DFT results

hybrid DFT (HSE06) gives Ba4CmIr3O12 (C2/m) a calculated Eg^dir of 0.78 eV. hybrid DFT (HSE06) predicts that Br6 Cd1 Ce1 K1 (P-31c) has a calculated Eg^dir of 4.25 eV. hybrid DFT (HSE06) predicts that RbCa(NH2)3 (C2/c) has a calculated Eg^dir of 3.61 eV and a calculated band-gap energy (incl. SOC) of 3.48 eV. hybrid DFT (HSE06) predicts that Hg1 O2 Rb2 (I4/mmm) has a calculated Eg^dir of 3.65 eV and a calculated band-gap energy (incl. SOC) of 3.45 eV. GW (G₀W₀@HSE06) gives tetragonal spinel copper chromite a calculated Eg^dir of 2.78 eV, a calculated band-gap energy (incl. SOC) of 2.69 eV, an absolute energy difference between the majority- and minority-spin VBMs of 1.13 eV, a separation of the spin-resolved conduction band edges Ec↑ and Ec↓ of 1.40 eV, a quasi-particle pole strength at the valence band top of 0.75 and a quasiparticle weight at the conduction band minimum of 0.69. hybrid DFT (HSE06) predicts that H11 N30 Re1 Si18 (P1) has a calculated Eg^dir of 1.80 eV. hybrid DFT (HSE06) gives Tl2HgS4 (P-42m) a calculated Eg^dir of 1.18 eV. hybrid DFT (HSE06) predicts that tin(II) oxalate (C2/c) has a calculated Eg^dir of 3.84 eV. hybrid DFT (HSE06) predicts that Cs2 S1 Se2 V1 (C2/m) has a calculated Eg^dir of 2.17 eV and a calculated band-gap energy (incl. SOC) of 2.05 eV. hybrid DFT (HSE06) gives Rb2Mg(SO4)2·6H2O (P21/c) a calculated Eg^dir of 7.05 eV and a calculated band-gap energy (incl. SOC) of 7.05 eV. hybrid DFT (HSE06) gives I4 Mn1 Sn1 (C2/m) a calculated Eg^dir of 2.64 eV and a calculated band-gap energy (incl. SOC) of 2.50 eV. DFT (PBEsol) gives bertrandite (Be4Si2O7(OH)2) a calculated Eg^dir of 5.98 eV. r²SCAN+rVV10 predicts that S3 Te2 (P3221) has a calculated Eg^dir of 1.00 eV. hybrid DFT (HSE06) gives Mg1 S4 Y2 (Pnma) a calculated Eg^dir of 3.51 eV. hybrid DFT (HSE06) gives P1 Ru1 Sb1 (Pmn21) a calculated Eg^dir of 1.31 eV, a calculated band-gap energy (incl. SOC) of 0.61 eV and a calculated lowest direct energy gap with spin–orbit effects of 1.28 eV. hybrid DFT (HSE06) predicts that nowackiite (Cu6Zn3As4S12) has a calculated Eg^dir of 1.73 eV and a calculated band-gap energy (incl. SOC) of 1.63 eV. hybrid DFT (HSE06) gives O8 Sr2 Ti3 (C2/m) a calculated Eg^dir of 4.67 eV and a calculated band-gap energy (incl. SOC) of 4.49 eV. hybrid DFT (HSE06) gives C4H6N2O6 (P-1) a calculated Eg^dir of 4.81 eV and a calculated band-gap energy (incl. SOC) of 4.74 eV. r²SCAN+U predicts that B1 Co1 Mn1 O5 (P63mc) has a calculated Eg^dir of 1.48 eV. LC-ωPBE predicts that hexaindium heptasulfide (P21/m) (structure from r2SCAN relaxation) has a calculated Eg^dir of 5.01 eV. As measured, it has a band gap of 0.93 eV (optical band-edge spectroscopy). hybrid DFT (HSE06) gives ZrMo2O8 (Pmn21) a calculated Eg^dir of 4.97 eV, a calculated band-gap energy (incl. SOC) of 4.86 eV, a density ρ of 3.39 g cm⁻³ and a formation energy ΔEcp relative to the most competing phases of -44 meV/atom. In experiments on ZrMo2O8 (monoclinic, C2/c), the density is 4.771 g/cm³ (powder, X-ray density, X-ray diffraction). hybrid DFT (HSE06) gives Mg2 S8 Sc3 V1 (R-3m) a calculated Eg^dir of 2.12 eV. hybrid DFT (HSE06) gives Sr2CrWO8 (I-4) a calculated Eg^dir of 4.20 eV. GW (G₀W₀@r²SCAN) predicts that chromium arsenate (Pnma) has a calculated Eg^dir of 3.68 eV, a calculated band-gap energy (incl. SOC) of 3.65 eV, an absolute energy difference between the majority- and minority-spin VBMs of 1.68 eV, a separation of the spin-resolved conduction band edges Ec↑ and Ec↓ of 0.56 eV, a quasi-particle pole strength at the valence band top of 0.72 and a quasiparticle weight at the conduction band minimum of 0.73.